Computed values

RbMgP in P4/nmm, no. 129; LAK; ρ 2.95 g/cm3; signed distance to the hull of all other phases (positive above) -114 meV atom⁻¹
YScGaN₃ in P3m1, no. 156; GGA-PBEsol; long-wavelength refractive index n∞ averaged over polarisation directions 3.138
delafossite silver indium oxide; HSE06; calculated E_gap 1.63 eV [observed: band gap = 2.0 eV]
cubic barium titanate in Pm3̄m, no. 221, compare: structure; GGA-PBE; volume per atom (PBE) 12.99 Å³ per atom; energy of formation calculated with the PBE functional -3.090 eV/atom [observed: volume = 12.86 Å³/atom (diffraction); BaTiO3 (P4mm): formation enthalpy = -1659.8 kJ/mol (298 K)]
C54 titanium disilicide, -0.75% [010] uniaxial strain; GGA-PBEsol; DOS within ~0.2 eV of EF 0.362 states/eV per atom; unscreened plasma energy averaged over polarisation directions 5.176 eV; ⟨ρλ⟩ (orientational average) 12.07 10⁻¹⁶ Ω m²; strain-induced change in total energy 0.852 meV atom⁻¹; uniaxial stress (tension positive) -2.590 GPa [observed: unstrained TiSi2 (Fddd): plasma energy = 4.2 eV (Drude fit to optical constants)]
cubic strontium chloride, (001) biaxial strain, ε = +2%; HSE06+D3(BJ)-ATM; calculated Eg (direct) 6.683 eV [observed: unstrained SrCl2 (Fm-3m): band gap = 7.5 eV]
0.11% Ca-doped Al with 200 nm grains and Σ5(310) GBs; PBE with saddles; GB self-diffusion activation energy (solute-covered boundary) 1.06 eV; residual solute concentration in the matrix 0.046 at%; energy of the segregated relative to the unsegregated state -1.43 eV; common logarithm of the failure time tf in hours 3.53
AuCu3-type YPt₃, (001) biaxial strain, ε = +1%; GGA-PBEsol (remark: without LO-TO splitting); highest-frequency Γ mode without LO–TO splitting 202 cm^-1